Simulation summary

r2SCAN+rVV10 predicts that trigonal Au3 K1 Si2 Sn1 Te6 (space group P312) has a bulk modulus B0 of 34 GPa.
r2SCAN predicts that hexagonal Pt3 Ti2 Zr3 (space group P63/mcm) has a bulk modulus B0 of 163 GPa.
RPBE predicts that RTP (RbTiO(PO4)) has a bulk modulus B0 of 67 GPa.
EAM (force field) gives monoclinic Pd1 Pt1 Ti2 (space group Pm) (remark: doubtful) a bulk modulus B0 of 152 GPa.
r2SCAN gives tetragonal Ag5 O4 P1 Se1 (space group P4/nmm) a bulk modulus B0 of 70 GPa.
r2SCAN gives tetragonal Cd1 Gd2 Pd2 (space group P4/mbm) a bulk modulus B0 of 85 GPa.
PBEsol gives rhombohedral Ba1 Ga2 Ir1 (space group R-3m) a bulk modulus B0 of 74 GPa.
r2SCAN gives orthorhombic Ca3 In2 O6 (space group Pmc21) a bulk modulus B0 of 125 GPa.
r2SCAN predicts that tetragonal B3 Li2 N1 O4 (space group I-4m2) has a bulk modulus B0 of 211 GPa.
PET-OMAD-S (machine-learned potential) predicts that half-Heusler VCoGe has a bulk modulus B0 of 177 GPa.
PET-OMat-S+D3(BJ) (machine-learned potential) predicts that Hf2Sn2Se3S5 (space group Cm) has a bulk modulus B0 of 38 GPa.
r2SCAN gives trigonal B8 Er5 Rh2 (space group P-3m1) a bulk modulus B0 of 159 GPa.
r2SCAN gives orthorhombic As1 Co1 Zr1 (space group Pnma) a bulk modulus B0 of 169 GPa.
r2SCAN+rVV10 predicts that rhombohedral C18H48Si4Sn (space group R3) has a bulk modulus B0 of 10 GPa.
PBEsol predicts that tetragonal B7 N4 P3 (space group I-4m2) has a bulk modulus B0 of 255 GPa.
PBEsol predicts that monoclinic Ag1 Al6 Cu1 Nb4 (space group C2/m) has a bulk modulus B0 of 146 GPa.
PBEsol gives Hg5S4Se (space group I4/mmm) a bulk modulus B0 of 78 GPa.
r2SCAN+rVV10 gives monoclinic As3 Sb2 Te1 Y6 (space group C2/m) a bulk modulus B0 of 75 GPa.
r2SCAN gives rock-salt GeSe (space group Fm-3m) a bulk modulus B0 of 63 GPa. In experiments on GeSe (Pnma), the bulk modulus is 37.9 GPa.
r2SCAN gives monoclinic Na1 O6 Os1 Pr2 (space group P21/c) a bulk modulus B0 of 123 GPa.
PET-OMAD-S (machine-learned potential) predicts that cubic Cr1 Nb2 Ru1 (space group Fm-3m) has a bulk modulus B0 of 218 GPa.
r2SCAN predicts that orthorhombic Hg2 Mg1 S4 Zn1 (space group Pmn21) has a bulk modulus B0 of 63 GPa.
r2SCAN+rVV10 predicts that CaAl12Si4O27 (space group P-3) has a bulk modulus B0 of 228 GPa.
MACE-MPA-0 (machine-learned potential) predicts that BaPb5 (space group P6/mmm) has a bulk modulus B0 of 29 GPa.
r2SCAN gives hexagonal Hf2 K1 N4 Ta1 (space group P63mc) a bulk modulus B0 of 173 GPa.
r2SCAN+rVV10 gives monoclinic Rb2Mn2C12O12·2H2O (space group P21/c) a bulk modulus B0 of 43 GPa.
r2SCAN gives skutterudite RhSb3 a bulk modulus B0 of 98 GPa. As measured, it has a bulk modulus of 95 GPa (skutterudite, powder, 298 K, Birch fit below 10 GPa, B0' fixed at 6, high-pressure XRD).
r2SCAN+rVV10 gives rhombohedral N2 Y3 (space group R-3m) a bulk modulus B0 of 103 GPa.
r2SCAN+rVV10 gives Ba3Sb2 (space group P-3m1) a bulk modulus B0 of 29 GPa.
r2SCAN predicts that LiAuAl2 (space group Fm-3m) has a bulk modulus B0 of 97 GPa.
r2SCAN gives tetragonal As1 Ge2 La5 (space group I4/mcm) a bulk modulus B0 of 45 GPa.
r2SCAN+U gives Zn2Mn3O8 (space group P63mc) a bulk modulus B0 of 169 GPa.